formula & symmetry & system & lab value & theory & remark & result \\
\hline
CsScHf₃N₅ & R3m & - & - & r2SCAN+rVV10 & - & shear modulus G 105 GPa; modulus of elasticity in tension 261 GPa \\
Pb₈Se₃S₃Te₂ & F222 & - & - & DFT (PBEsol) & - & V/N 28.7 A^3/atom \\
HgBiAs & P3m1 & - & - & r2SCAN+rVV10 & - & V/N 27.4 A^3/atom \\
Y₆InAgZn₄ & I4/mmm & - & - & DFT-LDA & doubtful: it includes the strain energy of another functional's geometry & ΔEf -0.39 eV per atom \\
Ba₂LuSi₂O₂S₄F₃ & P4/mmm & - & - & r2SCAN+U ΔSCF, scaled to measurement & - & estimated energy of the first Ce³⁺ 4f–5d absorption band 2.64 eV \\
ThCr2Si2-type SrCo₂Si₂ & - & - & - & r2SCAN meta-GGA & - & ρ × λ (worst axis) 21.1 ×10⁻¹⁶ Ω m² \\
CaFeSn₂O₆ & P4₂/nmc & - & - & r2SCAN+U & - & Bader volume averaged over Ca sites 11.3 Å3; Bader volume averaged over Fe sites 10.9 Å3; Bader volume averaged over Sn sites 9.7 Å3; Bader volume averaged over O sites 12.8 Å3 \\
K₂Na₂Sb₂F₁₀·3H₂O & Cmcm & - & - & r2SCAN meta-GGA & - & K 3p electron count per atom (filled states) 6.0; normalized first moment of the occupied K 3p projected density of states about the VBM -11.16 eV; Sb 5s electron count per atom (filled states) 1.6; normalized first moment of the occupied Sb 5s projected density of states about the VBM -5.25 eV; Sb 5p electron count per atom (filled states) 1.2; normalized first moment of the occupied Sb 5p projected density of states about the VBM -3.85 eV \\
P6₃/mmc Ta₂GaC (0001) on top of P1̄ HfZrO₄ (001) [baddeleyite (001)] & - & - & - & r2SCAN+rVV10 & - & shortest distance across the interface 1.98 angstrom; potential step due to the interface dipole 1.07 eV \\
rock-salt RbF & Fm-3m & - & highest zone-centre phonon = 156 cm⁻¹ (far-infrared reflection) & AM05 & without LO-TO splitting & ω_max(Γ) 131 cm^-1 \\
SrTlO₆Br & P312 & - & - & DFT-LDA & - & V/N 14.0 A^3/atom \\
HfSi on a Si (001) substrate & - & - & HfSi on Si: Schottky barrier for electrons = 0.53 eV (n-type) & r2SCAN with HSE06 band edges & - & barrier height ΦBn 0.419 eV; barrier height ΦBp 0.700 eV \\
RbInCrCl₆ & C2 & - & - & r2SCAN+U+rVV10 & - & m*h,a 23 m0 \\
LaCu₂AlSn & P4/nmm & - & - & r2SCAN meta-GGA & - & ΔEf -0.49 eV per atom \\
orthorhombic calcium titanate & - & - & shear modulus = 104 GPa (perovskite, isotropic aggregate value) & r2SCAN+rVV10 & - & shear modulus G 114 GPa; modulus of elasticity in tension 287 GPa \\
ZrSiO4 & I41/amd & Na migration by the interstitial mechanism, zircon-type, charge +1 & - & HSE06 hybrid DFT & - & migration barrier Em in the [0 0 1] direction 0.15 eV \\
ZrIrPdCu & Pmmm & - & - & r2SCAN meta-GGA & - & elastic stiffness C11 297 GPa; elastic stiffness C12 190 GPa; elastic stiffness C13 136 GPa; elastic stiffness C22 292 GPa; elastic stiffness C23 145 GPa; elastic stiffness C33 276 GPa \\
Rh₂IrS₆ & C2/m & - & - & r2SCAN meta-GGA & - & real relative permittivity (n² − k²) at 633 nm 20; imaginary part of the relative permittivity at 633 nm 12 \\
wurtzite indium nitride & - & Ce_In defect & - & r2SCAN with HSE06 band edges & further charges may be stable; Its formation energy is below zero at every Fermi level, so either the crystal takes up this defect in bulk, or a competing phase that would limit it isn't listed & donor level (+/0) above Ev 0.67 eV; donor ionization energy (+/0) 0.00 eV \\
cesium hypophosphite & Pnma & electron carriers & - & r2SCAN with spin–orbit coupling & - & S at carrier concentration 1e+18 cm⁻³ and T = 900 K -746 uV/K; S at carrier concentration 1e+19 cm⁻³ and T = 900 K -548 uV/K; S at carrier concentration 1e+20 cm⁻³ and T = 900 K -350 uV/K; S at carrier concentration 1e+21 cm⁻³ and T = 900 K -158 uV/K \\
ordered W₀.₇₅Mo₀.₂₅S₂ & Imm2 & pressurized to 8 GPa & - & r2SCAN+D3(BJ) & - & direction-averaged hole mass mh (harmonic mean) 0.502 m0 \\
Sc₂ZrZnCu₂Al₃ & Amm2 & - & - & PET-OMat-S (machine-learned potential) & without LO-TO splitting & ω_max(Γ) 298 cm^-1 \\
AlSeCl7 & P1 & - & - & r2SCAN+rVV10 shifted to the HSE06 gap & - & direct absorption onset at α = 1 μm⁻¹ 4.11 eV; theoretical absorption onset energy minus bandgap 0.01 eV; direct absorption onset at α = 10 μm⁻¹ 4.23 eV; optical absorption coefficient for vertical transitions at a wavelength of 589 nm 0.00 per μm; ideal PCE at 0.5 μm absorber thickness (direct transitions only) 0.0 % \\
Mg₃MnO₂(BO₃)₂ & C2/m & temperature: 300 K & - & r2SCAN+U & - & κL 22 W/mK; phonon thermal conductivity of the isotopically pure crystal 23 W/mK; lattice thermal conductivity including grain-boundary scattering (100 nm grains) 14 W/mK; lattice thermal diffusivity 7.9 mm²/s; volumetric specific heat at constant volume 2.84 MJ/(m³ K); heat-capacity-weighted anharmonic linewidth-to-frequency ratio in percent 0.86 \\
RbNaTl2Cl8 & I-4 & - & - & r2SCAN+rVV10 & - & in-plane (ab) hole effective mass 4.6 m0; hole effective mass along c 50 m0 \\
calcium hexafluoroplatinate & R3̄ & - & - & HSE06 hybrid DFT & - & theoretical direct gap Eg^dir 4.97 eV \\
CdGa4Sb4Se & R3m & - & - & phonons at Γ and the response to a field (r2SCAN+rVV10) & - & εs (AMSET input) 15.1; ħω_po 24 meV \\
Ag₂CdZrSe₂Te₂ & Fmm2 & - & - & r2SCAN meta-GGA & doubtful & average electron effective mass 0.85 m0 \\
CuNi₃O₄ & Cmmm & - & - & r2SCAN+U & - & bulk modulus B0 195 GPa \\
CaYAgZn & P4mm & - & - & r2SCAN meta-GGA & - & electronic DOS at the Fermi energy 0.61 per eV per atom \\
Ba₂Ga₃Al₆ & P6̄2m & - & - & r2SCAN meta-GGA & - & interband part of Im ε(ω) at a photon energy of 0.5 eV 43; interband part of Im ε(ω) at a photon energy of 0.75 eV 40; interband part of Im ε(ω) at a photon energy of 1 eV 33; interband part of Im ε(ω) at a photon energy of 1.25 eV 29; interband part of Im ε(ω) at a photon energy of 1.5 eV 30; interband part of Im ε(ω) at a photon energy of 2 eV 35 \\
CeNi₄Si & Cmmm & - & - & r2SCAN meta-GGA & - & elastic stiffness C44 51.7 GPa; elastic stiffness C55 96.4 GPa; elastic stiffness C66 52.2 GPa \\